Simulation summary

Q: What does hybrid DFT (HSE06) give for ReClF3 (P-1)?
A: The theoretical least direct gap is 2.56 eV, the theoretical band gap with spin-orbit coupling is 2.38 eV and the theoretical least direct gap with spin-orbit coupling is 2.40 eV.

Q: What does DFT (r2SCAN) give for Cu7Ge (#225)?
A: The net moment is 0.00 μB/atom.

Task: estimate the DFT (LDA) result for Au2ScHgSi2 (#187) (biaxially strained by +1.5% in the (0001) plane) (remark: doubtful).
Answer: energy relative to the unstrained cell 4.290 meV/atom

Task: estimate the DFT (r2SCAN) result for the 119Sn Mössbauer spectrum of Sn2PtOsNb2 (#122).
Answer: isomer shift against CaSnO3 or SnO2 (Sn) 1.39 mm/s, quadrupole splitting (Sn) 0.36 mm/s, field gradient Vzz (Sn) -3.96 ×10²¹ V/m² and field gradient's asymmetry (Sn) 0.82

Task: estimate the DFT (r2SCAN) result for YCu6Ga6 (Immm).
Answer: shear modulus 71 GPa and Young's modulus 178 GPa

Task: estimate the DFT (PBEsol) result for Mn4ZnS2Te3 (#160).
Answer: net moment 1.90 μB/atom

Task: estimate the r²SCAN+rVV10 result for ZrRh3(100)/Cu2ZnGeSe4(001).
Answer: shortest distance across 2.42 Å and interface dipole 0.08 eV

Q: What does DFT (r2SCAN) give for Cr2Mo5V5 (#12)?
A: The nearest neighbours (V–Mo) is 2.58 Å, the nearest neighbours (V–Cr) is 2.59 Å, the nearest neighbours (Mo–Mo) is 2.60 Å and the nearest neighbours (Mo–Cr) is 2.61 Å.

Q: What does r²SCAN+rVV10 give for amorphous C51Si49 at 2.469 g/cm³ (remark: a learned potential made the glass; the glass is under strong stress; this method failed its lab check; its conductivities tend to be low)?
A: The Allen-Feldman thermal conductivity at 300 K is 1.20 W/(m K) and the thermal diffusivity at 300 K is 0.626 mm²/s.

Q: What does DFT (r2SCAN) give for CuRh5Y2Si2 (#127)?
A: The volume is 15.8 Å³/atom.

Q: What does DFT (r2SCAN) give for OsKF8 (#129)?
A: The energy above hull is 0.0 meV/atom, the cohesive energy is 3.68 eV/atom, the density is 4.77 g/cm³ and the formation energy with spin-orbit coupling is -2.080 eV/atom.

When CoCa2O3 (Cm) is measured, the volume is 19.71 Å³/atom (diffraction).
Task: estimate the BEEF-vdW result for CoCa2O3 (#71).
Answer: volume 12.7 Å³/atom

Task: estimate the r²SCAN+rVV10 result for GaBiO3 (#161).
Answer: density 9.05 g/cm³, energy above competing phases 27 meV/atom and cohesive energy 4.52 eV/atom

Task: estimate the r²SCAN+rVV10 result for Ac3SiSe2 (#71).
Answer: plasma frequency 3.41 eV, rms Fermi velocity 6.83 ×10⁵ m/s, resistivity times mean free path 29.5 ×10⁻¹⁶ Ω m², lowest plasma frequency 3.12 eV, highest plasma frequency 3.64 eV and resistivity times mean free path along best axis 26.9 ×10⁻¹⁶ Ω m²

Task: estimate the DFT (r2SCAN) result for Ca2Zn2Sn3 (Cmcm).
Answer: energy of formation -0.42 eV/atom

Task: estimate the DFT (r2SCAN) result for Al8Cu3Ru (#21) (biaxially strained by +3.6% in the (010) plane).
Answer: lattice constant a 5.077 Å, lattice constant b 8.127 Å, lattice constant c 8.850 Å, density 4.615 g/cm³, mean distance to the nearest neighbour 2.545 Å and shortest distance from Cu to its first shell of neighbours 2.521 Å

Q: What does DFT (r2SCAN) give for Ga3Pd9Sr (#12)?
A: The states at the Fermi level per eV per atom of its element (Sr 4d) is 0.22, the states at the Fermi level per eV per atom of its element (Pd 4d) is 0.30, the states at the Fermi level per eV per atom of its element (Ga 4s) is 0.071 and the states at the Fermi level per eV per atom of its element (Ga 4p) is 0.34.

Task: estimate the DFT (PBEsol) result for AlTi2W (#131).
Answer: lowest optical phonon at the zone centre (negative if imaginary) 58.87 cm⁻¹

Task: estimate the r²SCAN+rVV10 result for C20H14CuO10 (#2).
Answer: mean Bader charge (Cu) 1.32 e, mean Bader charge (H) 0.26 e, mean Bader charge (C) 0.36 e and mean Bader charge (O) -1.22 e

Q: What does DFT (r2SCAN) give for PtNb2Ti (#40)?
A: The states at Fermi level with spin-orbit coupling is 0.59 per eV per atom and the cohesive energy with spin-orbit coupling is 6.21 eV/atom.

Q: What does DFT (r2SCAN) give for InMgLa (#74)?
A: The interband ε2 (0.5 eV) is 43, the interband ε2 (0.75 eV) is 51, the interband ε2 (1 eV) is 39, the interband ε2 (1.25 eV) is 36, the interband ε2 (1.5 eV) is 33 and the interband ε2 (2 eV) is 22.

Task: estimate the DFT (r2SCAN) result for Ra2PuO2(PO4)2 (C2/m).
Answer: magnetisation 0.094 T

Task: estimate the hybrid DFT (HSE06) result for ordered ZnS0.5Se0.5 (#115) (under an applied pressure of 1.5 GPa).
Answer: lattice constant a 3.908 Å, lattice constant c 11.03 Å, density 4.765 g/cm³, mean distance to the nearest neighbour 2.382 Å, shortest distance from S to its first shell of neighbours 2.351 Å and longest distance from S to its first shell of neighbours 2.351 Å

Q: What does DFT (r2SCAN) give for Ga6Fe6Mn (#71)?
A: The states at the Fermi level is 0.33 per eV per atom.